Calculated properties

Compound	Space group	lab value	Method	Remark	Formation energy [eV/atom]
NaCa$_{2}$PuBr$_{8}$	P2/m	-	r²SCAN+U	-	-2.10
Ti$_{2}$Ga	P6$_{3}$/mmc	formation enthalpy -117 kJ/mol (powder, 298 K, direct synthesis calorimetry)	DFT-r2SCAN	-	-0.46
YRuPO	P4/nmm	-	rSCAN	-	-2.27
BaCaSn	Pnma	-	DFT-HSE06	-	-0.77
MgHg2Be2Te5	I-4m2	-	DFT-r2SCAN	-	-0.41
AuRhSnS3	Cmcm	-	DFT-r2SCAN	-	-0.41
K$_{3}$Sm(PO$_{4}$)$_{2}$	P2$_{1}$/m	-	DFT-r2SCAN	-	-2.82
Y3Co7Si2	R-3m	-	DFT-r2SCAN	-	-0.31
La$_{6}$Co$_{13}$In	I4/mcm	-	DFT-r2SCAN	-	-0.09
Pb3HgSe3Te	R3m	-	DFT-HSE06	-	-0.43
AlLaPt	P4/nmm	-	MS-PBEl	doubtful: it includes the strain energy of another functional's geometry	-1.06
Sr$_{2}$MgPbS$_{4}$	P2/m	-	DFT-r2SCAN	-	-1.75
BaAgPuO$_{5}$	C2/c	-	r²SCAN+U	-	-2.21
Ni$_{6}$Cu$_{5}$Al	Immm	-	DFT-HSE06	doubtful: it includes the strain energy of another functional's geometry	-0.01
cubic RuSe$_{2}$	-	formation enthalpy -0.5599 eV/atom (298.15 K, static decomposition pressures)	vdW-DF2	-	-0.32
MgPt$_{7}$Si$_{2}$	I4/mmm	-	DFT-r2SCAN	-	-0.74
chalcopyrite CdSnAs$_{2}$	-	formation enthalpy -60.7 kJ/mol	HSE06+D3	-	-0.13
Ce$_{2}$NBi	P4/nmm	-	DFT-HSE06	-	-1.61
CrWMo2S8	Cmcm	-	HSE06+D3	-	-0.81
AuGa	Pnma	-	DFT-r2SCAN	-	-0.21
Fe$_{2}$Te$_{3}$	R$\bar{3}$	-	DFT-PBEsol	-	-0.11
CaPtCuSi2	I-4m2	-	DFT-r2SCAN	-	-0.71
D022 MoNi$_{3}$	I4/mmm	-	DFT-PBEsol	-	-0.10
Ti$_{3}$TaC$_{4}$	Pm$\bar{3}$m	-	DFT-r2SCAN	-	-0.96